Calculated properties

r²SCAN+rVV10 gives Mn2GeSe4 [I-42m] (at 300 K) a Λ<sub>median</sub> of heat-carrying phonons of 49 nm, a median group velocity of heat-carrying phonons of 1.7 km/s and a median lifetime of heat-carrying phonons of 24 ps.
r²SCAN + SOC gives As1 Ba3 N1 [P6<sub>3</sub>/mmc] (remark: The undoped crystal's own electrons and holes change the coefficient by 10 μV/K or more up to 10¹⁸ per cm³ at 900 K, and the second set's often at heavier doping and lower temperature too. Those values hang on the gap, and on giving electrons and holes the same relaxation time. r2SCAN usually makes a gap too narrow. HSE06 gives these bands a gap of 1.40 eV) an intrinsic Seebeck coefficient at 600 K with DOS scattering of 436 uV/K and an intrinsic Seebeck coefficient at 900 K with DOS scattering of 204 uV/K.
PBEsol+D3 predicts that Al1 La1 Se3 [R-3c] has a directionally averaged hole effective mass (harmonic mean) of 0.306 m₀.
r²SCAN predicts that Li4RhSbO6 [C2] has a vibrational free energy F<sub>vib</sub> at T = 50 K of 69 meV/atom, a vibrational free energy F<sub>vib</sub> at T = 100 K of 68 meV/atom, a vibrational free energy F<sub>vib</sub> at T = 200 K of 62 meV/atom, a vibrational free energy F<sub>vib</sub> at T = 298 K of 48 meV/atom, a vibrational free energy F<sub>vib</sub> at T = 600 K of -29 meV/atom and a vibrational free energy F<sub>vib</sub> at T = 1000 K of -186 meV/atom.
r²SCAN gives Ga1 Pt1 V1 [Cmmm] a V 3d orbital occupancy per atom of 3.9, a centroid of the occupied V 3d PDOS (E<sub>F</sub> = 0) of -1.64 eV, a Pt 5d orbital occupancy per atom of 8.9, a centroid of the occupied Pt 5d PDOS (E<sub>F</sub> = 0) of -3.89 eV, a Ga 4s orbital occupancy per atom of 1.1 and a centroid of the occupied Ga 4s PDOS (E<sub>F</sub> = 0) of -7.54 eV.
r²SCAN gives Fe2 Rh5 V1 [Pbam] a V<sub>zz</sub>(V) of 1.96 ×10²¹ V/m², a V quadrupolar asymmetry parameter η<sub>Q</sub> of 0.20, a modulus of the vanadium nuclear quadrupole coupling e²Qq/h of 2.46 MHz, a highest V NQR frequency of 0.525 MHz, a V<sub>zz</sub>(Fe) of 1.69 ×10²¹ V/m² and a Fe quadrupolar asymmetry parameter η<sub>Q</sub> of 0.69.
GGA-PBEsol predicts that ordered Si<sub>0.5</sub>Sn<sub>0.5</sub> [P-6m2] (at 1 GPa) has a V/N of 26.4 Å³ per atom.
r²SCAN+rVV10 with HSE06 band edges gives an orthorhombic Na<sub>2</sub>S<sub>5</sub>(110)/hexagonal InGaO<sub>3</sub>(0001) stack a ΔE<sub>v</sub> (Na<sub>2</sub>S<sub>5</sub> relative to InGaO<sub>3</sub>) of 2.64 eV and a ΔE<sub>c</sub> (Na<sub>2</sub>S<sub>5</sub> relative to InGaO<sub>3</sub>) of 2.13 eV.
r²SCAN gives B2 Ba1 Ge1 Se6 [P1] (at 600 K) a lattice thermal conductivity of 0.99 W/(m K), a lattice thermal conductivity without isotope scattering of 1.0 W/(m K), a polycrystalline lattice thermal conductivity (100 nm grain size) of 0.81 W/(m K), a lattice thermal diffusivity of 0.58 mm²/s, a volumetric heat capacity at constant volume of 1.71 MJ/(m³ K) and an anharmonic phonon linewidth as a percentage of phonon frequency (weighted by heat capacity) of 2.9.
r²SCAN+U predicts that O5 Ti2 V1 [Cmcm] has a V/N of 11.6 Å³ per atom.
GGA-PBEsol predicts that ordered Hf<sub>0.5</sub>Zr<sub>0.5</sub>N [Pmmn] has a Debye temperature derived from elastic moduli of 573.5 K.
HSE06 predicts that Co1 Cu3 F12 Fr2 [C2/m] has a theoretical spin-resolved band gap (one channel) of 2.76 eV.
r²SCAN+rVV10 predicts that Eu2SeBr2 [P-3m1] has an electron effective mass m* of 0.47 m₀.
HISS predicts that Au1 In2 [Fm-3m] has a V/N of 23.4 Å³ per atom. In experiments on Au1 In2 (Fm-3m), the volume is 22.91 Å³/atom (diffraction).
r²SCAN+rVV10 predicts that Mo1 Se3 Y1 [P4/mmm] has a largest local moment of 1.92 μB, a magnetisation μ<sub>0M</sub> of 0.00 T, an abs(P(E<sub>F</sub>)) of 0.00 % and an energy by which FM order is favored over the best competing order of -150 meV per magnetic atom.
HSE06 predicts that Mg3 Ni1 O4 [R-3m] has a theoretical band gap of 5.17 eV.
HSE06 gives Cu1 Mn1 P2 S6 [C2] a theoretical band gap of 1.04 eV.
r²SCAN+U shifted to the HSE06 gap predicts that F6 K1 Li2 Mo1 [C2] has a refractive index n along [010] at λ = 589 nm of 1.44, a 589 nm refractive index for polarization 18° off the c-axis of 1.45 and a refractive index at 589 nm in a direction 21° from the a axis of 1.46.
r²SCAN+rVV10 predicts that I2 Pu1 Se2 [P-1] has a density-of-states mass m<sub>d</sub>* for holes of 7.4 m₀, an effective density of states in the valence band at 300 K of 5e+20 cm⁻³ and an energy offset ΔE to the next same-spin valence band of 0.07 eV.
r²SCAN+rVV10 gives Se4 Sn3 [R-3m] an interband contribution to ε<sub>2</sub> at 0.5 eV of 57, an interband contribution to ε<sub>2</sub> at 0.75 eV of 28, an interband contribution to ε<sub>2</sub> at 1 eV of 12, an interband contribution to ε<sub>2</sub> at 1.25 eV of 5.2, an interband contribution to ε<sub>2</sub> at 1.5 eV of 2.1 and an interband contribution to ε<sub>2</sub> at 2 eV of 5.6.
r²SCAN+U gives Cu3 La1 O12 Rh4 [Im-3] a La 5d partial density of states at the Fermi level per eV per La atom of 0.013, a La 4f partial density of states at the Fermi level per eV per La atom of 0.016, a Cu 3d partial density of states at the Fermi level per eV per Cu atom of 0.012, a Rh 4d partial density of states at the Fermi level per eV per Rh atom of 0.38 and an O 2p partial density of states at the Fermi level per eV per O atom of 0.12.
HSE06+BSE predicts that Al1 Ba1 F1 O4 Sr2 [I4/mcm] (-0.8% biaxial strain in the (110) plane) has a binding energy of the first direct exciton of 0.716 eV and a refractive index n at 589 nm with electron-hole interaction of 1.904.
r²SCAN + SOC predicts that Rb2LiAlCl6 [Fm-3m] has a split-off energy Δ<sub>so</sub> of 0.068 eV, a spin splitting ΔE<sub>VB</sub> of 0.00 meV, a linear-in-k valence-band spin-splitting parameter of 0.00 eV Å, a conduction-band spin splitting of 0.00 meV and a linear spin-splitting coefficient of the conduction band of 0.00 eV Å.
r²SCAN0 predicts that La2 O12 W3 [C222] has a V/N of 20.8 Å³ per atom.
HSE06 predicts that electron carriers in Cd1 Ga1 Sm1 [P-62m] has a S (600 K, doping 1e+18 cm⁻³) of -23 uV/K, a S (600 K, doping 1e+19 cm⁻³) of -23 uV/K, a S (600 K, doping 1e+20 cm⁻³) of -23 uV/K and a S (600 K, doping 1e+21 cm⁻³) of -26 uV/K.
GGA-PBEsol predicts that the (201) surface of U2Mo2C3 [C2/m] has a surface energy σ of 2.54 J/m².
r²SCAN+rVV10 gives As1 Ge2 Te3 [Immm] a V/N of 25.6 Å³ per atom.
r²SCAN gives Rh2 Sn3 [P6<sub>3</sub>/mmc] an intensity reflection coefficient at 450 nm of 53 %, an intensity reflection coefficient at 550 nm of 49 %, an intensity reflection coefficient at 633 nm of 46 % and an intensity reflection coefficient at 650 nm of 46 %.
r²SCAN gives As1 Cd2 P3 Sn2 [C2] a V/N of 26.2 Å³ per atom.
r²SCAN predicts that Fe1 Nb1 Pt6 [P4/mmm] has an elastic shear modulus of 95.7 GPa, a Young's modulus of 255 GPa, a ν of 0.33, a crystal density of 18 g cm⁻³, a bulk modulus B of 256 GPa and a universal anisotropy of 0.61.
r²SCAN gives Ba1 Pb3 Pt1 [I4mm] an intensity reflection coefficient at 450 nm of 54 %, an intensity reflection coefficient at 550 nm of 57 %, an intensity reflection coefficient at 633 nm of 58 % and an intensity reflection coefficient at 650 nm of 59 %.
r²SCAN predicts that Mg1 Mn1 Pt6 [P4/mmm] has a V<sub>zz</sub>(Mg) of 0.03 ×10²¹ V/m², a V<sub>zz</sub>(Mn) of -0.41 ×10²¹ V/m², a Mn quadrupolar asymmetry parameter η<sub>Q</sub> of 0.00, a modulus of the manganese nuclear quadrupole coupling e²Qq/h of 3.23 MHz and a highest Mn NQR frequency of 0.970 MHz.